ZnGa2SeS3 (P1)
functional: DFT-r2SCAN
distance to the next valence band: 0.05 eV

mullite-type Al₅O₆(BO₃)
functional: DFT-r2SCAN
density: 2.94 g/cm³
energy above competing phases: -2 meV/atom
cohesive energy: 6.51 eV/atom
observed: density = 2.92 g/cm³ (ceramic, 99% dense)

Na2ZnV2O7 (P-421m)
functional: DFT-HSE06
net magnetic moment: 0.0 μB per atom

tetragonal BaCaAg₂Te₂F₂ (P4mm), P = 2 GPa
functional: GLLB-SC
computed smallest direct gap: 2.759 eV

MnF3 (P42/mnm)
functional: r²SCAN+U
volume: 13 Å³ per atom
observed: MnF3 (C2/c): volume = 12.55 Å³/atom (diffraction)

hexagonal Y₆RhIn₂ (P6̄2m)
functional: DFT-r2SCAN
site moments (Rh): 0.07 μB
site moments (In): -0.09 μB

hexagonal MoRu₃ (P6̄m2)
functional: DFT-HSE06
computed band gap: 0.0 eV

trigonal Mg₂Ga₂Te₂Se₃ (P3̄m1)
functional: rev-vdW-DF2
volume: 26 Å³ per atom